Calculated properties

Formula & Symmetry & Functional & Remark & Result & experimental value \\
\hline
barium diselenide & P6$_3$/mmc & optB86b-vdW & - & V/N 39 Å³ per atom & BaSe2 (C2/c): volume = 33.10 Å³/atom (diffraction) \\
cesium sulfate & Pnma & revPBE & the highest polar mode's & zone-center transverse-optic mode frequency ω$_{TO}$ 1056 1/cm & - \\